KAuC2 in P42/mmc by HSE06 (remark: doubtful) → orientationally averaged effective hole mass (harmonic average) 0.756 m_e
MgK2ZnH4F2 in I4/mmm by r²SCAN+D4 → orientationally averaged effective hole mass (harmonic average) 0.550 m_e, highest Gamma-point phonon wavenumber of the calculated cell 1510 cm-1
Be4SO3 in Amm2 by HLE16 → orientationally averaged effective hole mass (harmonic average) 0.576 m_e
MgAg2C2O6 in P-3 by r²SCAN+rVV10 (remark: doubtful) → orientationally averaged effective hole mass (harmonic average) 2.172 m_e
Na2ZnSnSe4 in I-42m by PBEsol → orientationally averaged effective hole mass (harmonic average) 1.310 m_e, G_Hill 4.96 GPa, VRH-averaged elastic modulus E 14.16 GPa, elastic constant C11 38.08 GPa, elastic constant C12 34.58 GPa, elastic constant C13 24.49 GPa
Na3AuS2 in R32 by PBEsol → orientationally averaged effective hole mass (harmonic average) 1.558 m_e
half-Heusler titanium cobalt antimonide in F-43m, (001) in-plane biaxial strain of +1.5% by AM05 → orientationally averaged effective hole mass (harmonic average) 0.755 m_e; vs experiment: unstrained TiCoSb (half-Heusler C1b, F-43m): hole mass 0.59 m_e (single crystal, light holes, ARPES)
C16H4Cl4N4 in P-1, at 1 GPa by r²SCAN+D3(BJ) (remark: doubtful) → orientationally averaged effective hole mass (harmonic average) 1.403 m_e
InAl4P5 in I-4m2 by LDA → orientationally averaged effective hole mass (harmonic average) 0.327 m_e
tetragonal strontium stannate, (001) in-plane biaxial strain of -3% by HSE06 (remark: doubtful) → orientationally averaged effective hole mass (harmonic average) 3.376 m_e
Y6WO12 in R-3 by PBEsol (remark: doubtful) → orientationally averaged effective hole mass (harmonic average) 2.110 m_e
Mg2Zn2Se3Te in C2 by vdW-DF → orientationally averaged effective hole mass (harmonic average) 0.369 m_e